Computed values

At the DFT-PBEsol level, tetragonal ordered BeSe0.5Te0.5 [I-42d, No. 122] shows a lowest ω_opt(Γ) (< 0 if imaginary) of 109.4 cm-1, an average ε∞ of 6.960, a direction-averaged CLTE at 300 K of 6.976 ×10⁻⁶ K⁻¹, an overall Grueneisen parameter (T = 300 K) of 0.834, a heat capacity at 300 K under constant pressure of 40.58 J/(mol K) and a S_298.15 of 48.42 J/(mol K).
At the DFT-r2SCAN level, Sc2YN3 [Immm] shows a lowest ω_opt(Γ) (< 0 if imaginary) of 161.7 cm-1, a direction-averaged CLTE at 300 K of 8.504 ×10⁻⁶ K⁻¹, an overall Grueneisen parameter (T = 300 K) of 1.904, a heat capacity at 300 K under constant pressure of 119.64 J/(mol K) and a S_298.15 of 106.56 J/(mol K).
At the PET-OMAD-S (machine-learned potential) level, monoclinic Al3InN3P [Pm, No. 6] shows a lowest ω_opt(Γ) (< 0 if imaginary) of 111.7 cm-1, a direction-averaged CLTE at 300 K of 4.450 ×10⁻⁶ K⁻¹, an overall Grueneisen parameter (T = 300 K) of 0.827, a heat capacity at 300 K under constant pressure of 145.44 J/(mol K) and a S_298.15 of 130.48 J/(mol K).
At the PET-OMAD-S (machine-learned potential) level, orthorhombic ordered Sc0.75Ga0.25N [Cmmm, No. 65] shows a lowest ω_opt(Γ) (< 0 if imaginary) of 103.4 cm-1, a direction-averaged CLTE at 300 K of 11.33 ×10⁻⁶ K⁻¹, an overall Grueneisen parameter (T = 300 K) of 2.297, a heat capacity at 300 K under constant pressure of 39.22 J/(mol K) and a S_298.15 of 34.60 J/(mol K).
At the DFT-PBEsol level, tetragonal CuLaBN [P4/nmm, No. 129] shows a lowest ω_opt(Γ) (< 0 if imaginary) of 113.4 cm-1, a direction-averaged CLTE at 300 K of 10.16 ×10⁻⁶ K⁻¹, an overall Grueneisen parameter (T = 300 K) of 1.705, a heat capacity at 300 K under constant pressure of 84.40 J/(mol K) and a S_298.15 of 97.68 J/(mol K).
According to DFT-r2SCAN, cotunnite-type SrH2 [Pnma, No. 62] has a lowest ω_opt(Γ) (< 0 if imaginary) of 77.95 cm-1, a direction-averaged CLTE at 300 K of 15.38 ×10⁻⁶ K⁻¹, an overall Grueneisen parameter (T = 300 K) of 1.179, a heat capacity at 300 K under constant pressure of 42.12 J/(mol K) and a S_298.15 of 47.28 J/(mol K). Experiment gives SrH2 (Pnma) a heat capacity of 9.61 cal/(mol K) (298.15 K) and a standard entropy of 11.9 cal/(mol K) (298.15 K).
At the PET-OMAD-S (machine-learned potential) level, tetragonal Al2PBi [I-42d, No. 122] shows a lowest ω_opt(Γ) (< 0 if imaginary) of 50.16 cm-1, a direction-averaged CLTE at 300 K of 3.482 ×10⁻⁶ K⁻¹, an overall Grueneisen parameter (T = 300 K) of 0.421, a heat capacity at 300 K under constant pressure of 88.72 J/(mol K) and a S_298.15 of 124.68 J/(mol K).
At the DFT-PBEsol level, tetragonal AlCu2BSe4 [I-4, No. 82] shows a lowest ω_opt(Γ) (< 0 if imaginary) of 66.41 cm-1, an average ε∞ of 9.067, a direction-averaged CLTE at 300 K of 7.710 ×10⁻⁶ K⁻¹, an overall Grueneisen parameter (T = 300 K) of 1.012, a heat capacity at 300 K under constant pressure of 177.92 J/(mol K) and a S_298.15 of 240.80 J/(mol K).
According to PET-OMAD-S (machine-learned potential), monoclinic ordered Sc0.25Ga0.25Al0.5N [P2/m, No. 10] has a lowest ω_opt(Γ) (< 0 if imaginary) of 155.4 cm-1, a direction-averaged CLTE at 300 K of 10.63 ×10⁻⁶ K⁻¹, an overall Grueneisen parameter (T = 300 K) of 2.117, a heat capacity at 300 K under constant pressure of 37.20 J/(mol K) and a S_298.15 of 29.40 J/(mol K).
According to DFT-r2SCAN, tetragonal RuNb2 [I4/mmm, No. 139] has a lowest ω_opt(Γ) (< 0 if imaginary) of 148.3 cm-1, a direction-averaged CLTE at 300 K of 6.451 ×10⁻⁶ K⁻¹, an overall Grueneisen parameter (T = 300 K) of 1.821, a heat capacity at 300 K under constant pressure of 73.05 J/(mol K) and a S_298.15 of 98.64 J/(mol K).
According to DFT-PBEsol, MgLu3C [Pm-3m] has a lowest ω_opt(Γ) (< 0 if imaginary) of 81.60 cm-1, a direction-averaged CLTE at 300 K of 8.120 ×10⁻⁶ K⁻¹, an overall Grueneisen parameter (T = 300 K) of 1.035, a heat capacity at 300 K under constant pressure of 119.65 J/(mol K) and a S_298.15 of 184.05 J/(mol K).
At the DFT-PBEsol level, tetragonal CdCu2SiS4 [I-42m, No. 121] shows a lowest ω_opt(Γ) (< 0 if imaginary) of 58.40 cm-1, a direction-averaged CLTE at 300 K of 7.019 ×10⁻⁶ K⁻¹, an overall Grueneisen parameter (T = 300 K) of 0.911, a heat capacity at 300 K under constant pressure of 177.36 J/(mol K) and a S_298.15 of 240.24 J/(mol K).
According to PET-OMAD-S (machine-learned potential), orthorhombic AuTa3 [Cmmm, No. 65] has a lowest ω_opt(Γ) (< 0 if imaginary) of 45.12 cm-1, a direction-averaged CLTE at 300 K of 8.749 ×10⁻⁶ K⁻¹, an overall Grueneisen parameter (T = 300 K) of 2.139, a heat capacity at 300 K under constant pressure of 98.56 J/(mol K) and a S_298.15 of 165.84 J/(mol K).
According to DFT-PBEsol, orthorhombic Al2NiTi [Cmcm, No. 63] has a lowest ω_opt(Γ) (< 0 if imaginary) of 158.6 cm-1, a direction-averaged CLTE at 300 K of 9.908 ×10⁻⁶ K⁻¹, an overall Grueneisen parameter (T = 300 K) of 1.560, a heat capacity at 300 K under constant pressure of 90.60 J/(mol K) and a S_298.15 of 98.04 J/(mol K).
According to PET-OMAD-S (machine-learned potential), monoclinic ordered Ga0.5Al0.5P [P21/m, No. 11] has a lowest ω_opt(Γ) (< 0 if imaginary) of 59.21 cm-1, a direction-averaged CLTE at 300 K of 4.626 ×10⁻⁶ K⁻¹, an overall Grueneisen parameter (T = 300 K) of 0.592, a heat capacity at 300 K under constant pressure of 42.94 J/(mol K) and a S_298.15 of 49.58 J/(mol K).
According to DFT-PBEsol, trigonal Zn2SrP2 [P-3m1, No. 164] has a lowest ω_opt(Γ) (< 0 if imaginary) of 82.52 cm-1, a direction-averaged CLTE at 300 K of 12.67 ×10⁻⁶ K⁻¹, an in-plane (⊥ c) coefficient of linear thermal expansion at 300 K of 11.12 ×10⁻⁶ K⁻¹, a linear thermal expansivity along c at 300 K of 15.77 ×10⁻⁶ K⁻¹, an overall Grueneisen parameter (T = 300 K) of 1.395 and a heat capacity at 300 K under constant pressure of 117.40 J/(mol K).
According to PET-OMAD-S (machine-learned potential), monoclinic AuBaO2 [C2/m, No. 12] has a lowest ω_opt(Γ) (< 0 if imaginary) of 35.45 cm-1, a direction-averaged CLTE at 300 K of 12.24 ×10⁻⁶ K⁻¹, an overall Grueneisen parameter (T = 300 K) of 1.401, a heat capacity at 300 K under constant pressure of 87.72 J/(mol K) and a S_298.15 of 128.24 J/(mol K).
According to PET-OMAD-S (machine-learned potential), BaAg2Se2 [I4/mmm] has a lowest ω_opt(Γ) (< 0 if imaginary) of 54.69 cm-1, a direction-averaged CLTE at 300 K of 29.16 ×10⁻⁶ K⁻¹, an in-plane (⊥ c) coefficient of linear thermal expansion at 300 K of 27.33 ×10⁻⁶ K⁻¹, a linear thermal expansivity along c at 300 K of 32.82 ×10⁻⁶ K⁻¹, an overall Grueneisen parameter (T = 300 K) of 2.745 and a heat capacity at 300 K under constant pressure of 131.25 J/(mol K).
According to DFT-PBEsol, hexagonal Cu3Pt [P63/mmc, No. 194] has a lowest ω_opt(Γ) (< 0 if imaginary) of 71.96 cm-1, a direction-averaged CLTE at 300 K of 11.88 ×10⁻⁶ K⁻¹, an in-plane (⊥ c) coefficient of linear thermal expansion at 300 K of 10.86 ×10⁻⁶ K⁻¹, a linear thermal expansivity along c at 300 K of 13.92 ×10⁻⁶ K⁻¹, an overall Grueneisen parameter (T = 300 K) of 2.148 and a heat capacity at 300 K under constant pressure of 97.80 J/(mol K).
According to PET-OMAD-S (machine-learned potential), PbF2 [Fm-3m] has a lowest ω_opt(Γ) (< 0 if imaginary) of 104.9 cm-1, a direction-averaged CLTE at 300 K of 34.88 ×10⁻⁶ K⁻¹, an overall Grueneisen parameter (T = 300 K) of 3.152, a heat capacity at 300 K under constant pressure of 78.24 J/(mol K) and a S_298.15 of 114.69 J/(mol K). Experiment gives it a linear thermal expansion coefficient of 29 10⁻⁶/K (cubic, single crystal), a Grüneisen parameter of 0.8 (fluorite, low-temperature limit), a heat capacity of 74.28 J/(mol K) (fluorite, 300 K) and a standard entropy of 114.43 J/(mol K) (beta).
According to PET-OMAD-S (machine-learned potential), Sc2C [R-3m] has a lowest ω_opt(Γ) (< 0 if imaginary) of 205.4 cm-1, a direction-averaged CLTE at 300 K of 9.266 ×10⁻⁶ K⁻¹, an overall Grueneisen parameter (T = 300 K) of 0.911, a heat capacity at 300 K under constant pressure of 63.09 J/(mol K) and a S_298.15 of 63.90 J/(mol K).
At the PET-OMAD-S (machine-learned potential) level, half-Heusler BiRhTi shows a lowest ω_opt(Γ) (< 0 if imaginary) of 183.9 cm-1, a direction-averaged CLTE at 300 K of 9.285 ×10⁻⁶ K⁻¹, an overall Grueneisen parameter (T = 300 K) of 1.863, a heat capacity at 300 K under constant pressure of 71.82 J/(mol K) and a S_298.15 of 103.65 J/(mol K).
At the DFT-r2SCAN level, cubic PdCa3Ba [Pm-3m, No. 221] shows a lowest ω_opt(Γ) (< 0 if imaginary) of 44.02 cm-1, a direction-averaged CLTE at 300 K of 13.80 ×10⁻⁶ K⁻¹, an overall Grueneisen parameter (T = 300 K) of 0.928, a heat capacity at 300 K under constant pressure of 126.05 J/(mol K) and a S_298.15 of 230.50 J/(mol K).
At the DFT-PBEsol level, CaMg2As2 [P-3m1] shows a lowest ω_opt(Γ) (< 0 if imaginary) of 110.6 cm-1, a direction-averaged CLTE at 300 K of 13.74 ×10⁻⁶ K⁻¹, an in-plane (⊥ c) coefficient of linear thermal expansion at 300 K of 11.73 ×10⁻⁶ K⁻¹, a linear thermal expansivity along c at 300 K of 17.77 ×10⁻⁶ K⁻¹, an overall Grueneisen parameter (T = 300 K) of 1.300 and a heat capacity at 300 K under constant pressure of 117.80 J/(mol K).
At the PET-OMAD-S (machine-learned potential) level, cubic RhLaTe [F-43m, No. 216] shows a lowest ω_opt(Γ) (< 0 if imaginary) of 85.06 cm-1, a direction-averaged CLTE at 300 K of 18.38 ×10⁻⁶ K⁻¹, an overall Grueneisen parameter (T = 300 K) of 3.335, a heat capacity at 300 K under constant pressure of 77.19 J/(mol K) and a S_298.15 of 132.36 J/(mol K).
According to PET-OMAD-S (machine-learned potential), orthorhombic ordered GaP0.6As0.4 [Imm2, No. 44] has a lowest ω_opt(Γ) (< 0 if imaginary) of 63.94 cm-1, a direction-averaged CLTE at 300 K of 4.192 ×10⁻⁶ K⁻¹, an overall Grueneisen parameter (T = 300 K) of 0.512, a heat capacity at 300 K under constant pressure of 45.12 J/(mol K) and a S_298.15 of 60.04 J/(mol K).
According to PET-OMAD-S (machine-learned potential), rhombohedral ordered Sr0.5Ca0.5O [R-3m, No. 166] has a lowest ω_opt(Γ) (< 0 if imaginary) of 134.7 cm-1, a direction-averaged CLTE at 300 K of 13.15 ×10⁻⁶ K⁻¹, an in-plane (⊥ c) coefficient of linear thermal expansion at 300 K of 13.80 ×10⁻⁶ K⁻¹, a linear thermal expansivity along c at 300 K of 11.85 ×10⁻⁶ K⁻¹, an overall Grueneisen parameter (T = 300 K) of 1.660 and a heat capacity at 300 K under constant pressure of 44.78 J/(mol K).
At the DFT-r2SCAN level, trigonal Al3Sc2GaN6 [P3m1, No. 156] shows a lowest ω_opt(Γ) (< 0 if imaginary) of 115.6 cm-1, a direction-averaged CLTE at 300 K of 8.403 ×10⁻⁶ K⁻¹, an overall Grueneisen parameter (T = 300 K) of 1.965, a heat capacity at 300 K under constant pressure of 218.4 J/(mol K) and a S_298.15 of 177.7 J/(mol K).
At the DFT-PBEsol level, orthorhombic Ga3P2As [Pmn21, No. 31] shows a lowest ω_opt(Γ) (< 0 if imaginary) of 64.40 cm-1, a direction-averaged CLTE at 300 K of 5.069 ×10⁻⁶ K⁻¹, an overall Grueneisen parameter (T = 300 K) of 0.681, a heat capacity at 300 K under constant pressure of 134.28 J/(mol K) and a S_298.15 of 172.98 J/(mol K).
At the DFT-r2SCAN level, tetragonal CuAu2 [I4/mmm, No. 139] shows a lowest ω_opt(Γ) (< 0 if imaginary) of 70.77 cm-1, a direction-averaged CLTE at 300 K of 16.47 ×10⁻⁶ K⁻¹, an overall Grueneisen parameter (T = 300 K) of 2.918, a heat capacity at 300 K under constant pressure of 76.65 J/(mol K) and a S_298.15 of 133.68 J/(mol K).
At the DFT (LDA) level, hcp Pb (relaxed from C2/m) shows a lowest ω_opt(Γ) (< 0 if imaginary) of 27.49 cm-1, a direction-averaged CLTE at 300 K of 24.58 ×10⁻⁶ K⁻¹, an in-plane (⊥ c) coefficient of linear thermal expansion at 300 K of 25.11 ×10⁻⁶ K⁻¹, a linear thermal expansivity along c at 300 K of 23.52 ×10⁻⁶ K⁻¹, an overall Grueneisen parameter (T = 300 K) of 2.735 and a heat capacity at 300 K under constant pressure of 26.69 J/(mol K). In the lab, Pb (Fm-3m) shows a linear thermal expansion coefficient of 29.3 10⁻⁶/K (sheet and pipe), a linear thermal expansion coefficient of 29 10⁻⁶/K (293 K, selected literature value) and a Grüneisen parameter of 2.77 (293 K). In the lab, Pb (fcc, Fm-3m) shows a heat capacity of 26.9 J/(mol K) (293 K). In the lab, Pb (phase not stated) shows a linear thermal expansion coefficient of 29 10⁻⁶/K (273 to 373 K, mean, from total elongation 0-100 °C).
At the DFT-r2SCAN level, orthorhombic PdAu [Pmmn, No. 59] shows a lowest ω_opt(Γ) (< 0 if imaginary) of 69.49 cm-1, a direction-averaged CLTE at 300 K of 13.11 ×10⁻⁶ K⁻¹, an overall Grueneisen parameter (T = 300 K) of 2.639, a heat capacity at 300 K under constant pressure of 50.92 J/(mol K) and a S_298.15 of 83.90 J/(mol K).